Task: estimate the AFQMC result for B1 LiCl (r²SCAN-relaxed geometry) (remark: in a supercell of 8 atoms, carried to the infinite crystal by the RPA).
Answer: cell volume per atom 16.4 Å³ per atom
When it is measured, the volume is 17.00 Å³/atom (diffraction).

Task: estimate the DFT-r2SCAN result for Pd12InSn3 [P4/mmm].
Answer: partial DOS of Pd 4d states at EF per eV and Pd atom 0.47, partial DOS of In 5s states at EF per eV and In atom 0.19, partial DOS of In 5p states at EF per eV and In atom 0.19, partial DOS of Sn 5s states at EF per eV and Sn atom 0.13 and partial DOS of Sn 5p states at EF per eV and Sn atom 0.22

Task: estimate the r²SCAN+U shifted to the HSE06 gap result for monoclinic URb2IBr5 [Cm].
Answer: direct-transition absorption onset at α = 1 × 10⁴ cm⁻¹ 3.09 eV, calculated absorption edge offset above Eg 0.14 eV, direct-transition absorption onset at α = 10 × 10⁴ cm⁻¹ 4.90 eV, α_direct at λ = 589 nm 0.00 per μm and limiting efficiency of a 0.5-micrometre-thick solar cell based on the direct absorption spectrum 1.7 %

Q: What does DFT-r2SCAN give for the 119Sn Mössbauer spectrum of tetragonal intermetallic FePt12Sn3 [P4/mmm]?
A: The mean IS (vs. CaSnO3 or SnO2) is 1.41 mm/s.

Q: What does AM05 give for rhombohedral sodium lead tin chloride Na2PbSnCl6 [R3] ([0001] axis strained uniaxially by -1%)?
A: The E(ε) − E(0) is 0.189 meV per atom and the longitudinal stress in uniaxial tension (+) or compression (−) is -0.143 GPa.

Task: estimate the DFT-HSE06 result for monoclinic bismuth nickel cobalt oxide Bi2NiCoO6 [P21/c].
Answer: calculated band gap in one spin channel 2.80 eV

Task: estimate the r²SCAN+rVV10 result for monoclinic bismuth uranium selenide BiUSe4 [C2/m].
Answer: absolute value of the spin moment μS at the U site (SOC included) 1.23 μB

Q: What does HISS give for a neutral native Zr interstitial in rhombohedral nickel zirconium tin oxide Ni2ZrSnO6 [R3] (40 atoms per supercell) (remark: not the ground state; doubtful)?
A: The calculated largest Eg near the Fermi energy is 1.533 eV.

Task: estimate the DFT-r2SCAN result for orthorhombic magnesium gallium vanadium nitride Mg2GaVN4 [Pmn21].
Answer: principal EFG component Vzz at the Mg site -0.98 ×10²¹ V/m², magnesium electric field gradient (EFG) asymmetry parameter 0.35, Mg NQCC (absolute value) 4.74 MHz, highest ν_NQR(Mg) 1.39 MHz, principal EFG component Vzz at the Ga site 1.93 ×10²¹ V/m² and gallium electric field gradient (EFG) asymmetry parameter 0.60

Task: estimate the DFT-r2SCAN result for YBO2Te [Cmc21] (at 300 K).
Answer: thermal-conductivity-weighted median phonon group velocity 2.9 km/s

Q: What does DFT-r2SCAN give for orthorhombic intermetallic CoRh2 [Immm]?
A: The magnetization M is 1.29 μB/atom.

Task: estimate the DFT-r2SCAN result for rhombohedral calcium iridium oxide Ca4IrO6 [R-3c] (T/K = 300).
Answer: frequency at which the normalised accumulated lattice thermal conductivity reaches 50% 75 cm-1 and frequency at which the normalised accumulated lattice thermal conductivity reaches 90% 213 cm-1